Calculated properties

Within r2SCAN+rVV10, Ba₄Sb₃ [I4̄3d, #220] is found to have a modulus of rigidity (G) of 15.5 GPa, a Young's modulus of 39.8 GPa, a Poisson's coefficient ν of 0.28, a crystallographic density Dx of 5.33 g cm⁻³, a bulk modulus B of 30.6 GPa and a universal anisotropy of 0.47. Within r2SCAN, Sr₈Pd₅Pt [I4̄, #82] is found to have a theoretical fundamental gap including spin–orbit effects of 0.00 eV. In on Zn's site next to Na on Zn's site in wurtzite ZnO [P63mc] was studied in HSE06 (remark: a level of Na_Zn may be missing), where its E_bind ((In_Zn-Na_Zn)⁰ formed from In_Zn⁺¹ + Na_Zn⁻¹, positive = bound) equals 0.50 eV. amorphous In64Ga36 oxide was studied in r2SCAN+rVV10 (remark: a learned potential made the glass), where its glass-limit thermal conductivity at 300 K from Cahill's formula equals 0.95 W/m-K, its high-temperature k_min from the Cahill model equals 1.1 W/m-K, its P-wave velocity VP equals 5.16 km s⁻¹ and its shear-wave velocity VS equals 2.64 km s⁻¹. Sc₂CuN [Cmcm, #63] was studied in r2SCAN, where its ⟨ε2^inter⟩ (800–2500 nm) equals 25. Within r2SCAN+rVV10, NbB (111) with a CoAl (110) overlayer is found to have an ideal work of separation (W_sep) of 4.06 J/m^2, a work of adhesion (capped at twice the metal surface energy) of 4.06 J/m^2, a contact angle (CA) of 59 deg and a vertical distance across the interface of 1.68 Å. A palladium-for-tin substitution in Cu₂HgSnTe₄ [I4̄2m, #121] (1-in-4 replacement) was studied in r2SCAN, where its theoretical electronic gap between occupied and empty levels equals 0.000 eV. Within evGW@r2SCAN, LaAlTe₂ [Pm, #6] (uniaxial [001] strain of -2.4%) is found to have a theoretical smallest direct gap of 0.923 eV. Within r2SCAN+rVV10, Ba₂Ag₃US₆ [C2/m, #12] is found to have an average QTAIM atomic volume of Ag of 20.8 Å^3, an average QTAIM atomic volume of Ba of 26.4 Å^3, an average QTAIM atomic volume of U of 18.0 Å^3 and an average QTAIM atomic volume of S of 26.0 Å^3. Within r2SCAN+rVV10, Cs₅Se₂I [I4/mcm, #140] is found to have a ⟨q_Bader⟩(Cs) of 0.74 e, a ⟨q_Bader⟩(Se) of -1.44 e and a ⟨q_Bader⟩(I) of -0.83 e. amorphous Hf75Si25 oxynitride with 16% N was studied in r2SCAN+rVV10 (remark: a learned potential made the glass), where its mass density ρm equals 7.90 g cm⁻³. Within r2SCAN+rVV10, BaPd₂InSb [P4/nmm, #129] is found to have an unscreened free-carrier plasma energy ħω_p of 4.04 eV, a minimum unscreened plasma energy over polarizations of 1.74 eV, a lowest-energy plasmon of 10.21 eV, a negative of the ratio of the real to the imaginary part of the permittivity at 633 nm of 0.67, a percentage of solar radiation absorbed by an opaque slab of 38 % and a visible light transmittance of a 10 nm film of 40 %. MoZnAl₂ [I4/mmm, #139] was studied in r2SCAN, where its heat of formation equals -0.3 eV/atom. PrOsPO [P4/nmm] was studied in r2SCAN, where its lightness in the CIE L*a*b* color space equals 71, its CIELAB a* (+ red, − green) equals -3, its b* value equals 8 and its CIELAB chroma equals 9. YSb₃S₆ [P2₁/m, #11] was studied in HSE06+SOC, where its intrinsic S(900 K) along the σ_max axis equals -306 μV K⁻¹, its intrinsic thermopower along the second most conductive direction at 900 K equals -530 μV K⁻¹ and its Seebeck coefficient α without doping (third most conductive axis, T = 900 K) equals 361 μV K⁻¹. Within r2SCAN+U, Cu₃Ni₄NbO₁₂ [Im3̄, #204] is found to have a 3d orbital population per Cu atom (occupied states) of 9.2, a centroid of the occupied Cu 3d PDOS (EF = 0) of -4.13 eV, a 3d orbital population per Ni atom (occupied states) of 8.0, a centroid of the occupied Ni 3d PDOS (EF = 0) of -3.98 eV, a 4d orbital population per Nb atom (occupied states) of 2.5 and a centroid of the occupied Nb 4d PDOS (EF = 0) of -4.06 eV. Within r2SCAN+rVV10 with HSE06 band edges, a fluorine-for-sulfur substitution in Ag₂CdSnSe₃S [Cm, #8] is found to have an ε(-1/+1) − Ev of 0.68 eV and an Ec − ε(-1/+1) of 0.14 eV. MgZnP [C2/m] was studied in HSE06, where its heat of formation equals -0.4 eV/atom. Within r2SCAN, Al₂SeS₂ [I4₁md, #109] is found to have a κL along the highest-κ direction at 300 K (r2SCAN, BTE) of 5.52 W/m-K. Within r2SCAN+rVV10, Rb₂BiCuBr₆ [Fm3̄m, #225] is found to have an average QTAIM atomic volume of Rb of 31.1 Å^3, an average QTAIM atomic volume of Bi of 21.8 Å^3, an average QTAIM atomic volume of Cu of 12.3 Å^3 and an average QTAIM atomic volume of Br of 37.6 Å^3. AgCuGa₂O₄ [P6̄m2, #187] (at 1.5 GPa) was studied in r2SCAN+D3(BJ), where its mean atomic volume equals 11 Å³/atom. Hf₂TaC₃ [I4/mmm, #139] was studied in r2SCAN+SOC, where its mean atomic volume equals 12 Å³/atom. Ba₃Mn₃N₅ [P1̄, #2] was studied in HSE06, where its theoretical min. direct gap equals 1.15 eV. Within r2SCAN, a neutral platinum-on-germanium antisite defect in Zr₂PtGe₂ [P4/mbm, #127] (supercell size: 30 atoms, reference: pure elements) is found to have a defect formation enthalpy ΔHf of -0.6 eV. Within PET-OMat-S (machine-learned potential), D022 TaAl₃ (under biaxial strain of -1.5% in the (100) plane, other dimensions fixed) (remark: without LO-TO splitting) is found to have a highest Γ-point phonon frequency of 364 1/cm. Ba₂HfTe₂S₂ [I4/mmm, #139] was studied in r2SCAN+rVV10, where its rms vibrational amplitude of barium in the c direction at 298 K equals 0.108 Å, its square root of the mean-square displacement (MSD) of Ba along an axis normal to c at 298 K equals 0.108 Å, its rms vibrational amplitude of hafnium in the c direction at 298 K equals 0.101 Å, its square root of the mean-square displacement (MSD) of Hf along an axis normal to c at 298 K equals 0.077 Å, its rms vibrational amplitude of tellurium in the c direction at 298 K equals 0.087 Å and its square root of the mean-square displacement (MSD) of Te along an axis normal to c at 298 K equals 0.113 Å. When NbPt3 (P21/m) is measured, the volume is 15.35 Å³/atom (diffraction). Within PBEsol, NbPt₃ [Pm3̄m, #221] is found to have a mean atomic volume of 15 Å³/atom. Within r2SCAN+rVV10, C₁₈H₁₇F₃N₂ [P1̄, #2] is found to have an effective mass of electrons at an angle of 11° to [011] of 32 m0. Within r2SCAN+rVV10, Ta₂NiSe₆ [C2/m, #12] is found to have an ε2 at 0.5 eV excluding the intraband (Drude) term of 9.5, an ε2 at 0.75 eV excluding the intraband (Drude) term of 6.2, an ε2 at 1 eV excluding the intraband (Drude) term of 3.4, an ε2 at 1.25 eV excluding the intraband (Drude) term of 5.9, an ε2 at 1.5 eV excluding the intraband (Drude) term of 5.8 and an ε2 at 2 eV excluding the intraband (Drude) term of 9.3. Within r2SCAN+SOC, TlCdCl₂F [P2₁/m, #11] is found to have a SOC-corrected r2SCAN band gap of 3.96 eV. Within r2SCAN, monoclinic CuF₂ (at 300 kelvin) is found to have a median vg of heat-carrying phonons along the direction of lowest κ of 1.5 km s⁻¹ and a median relaxation time of heat-carrying phonons along the lowest-κ direction of 5.1 ps. Within r2SCAN+rVV10, C18H13BrN2O [P-1] is found to have an effective mass of electrons at an angle of 8° to [110] of 3.9 m0, an electron effective mass at 4° from the c axis of 8.0 m0 and an effective mass of electrons at an angle of 11° to [11̄0] of 9.7 m0.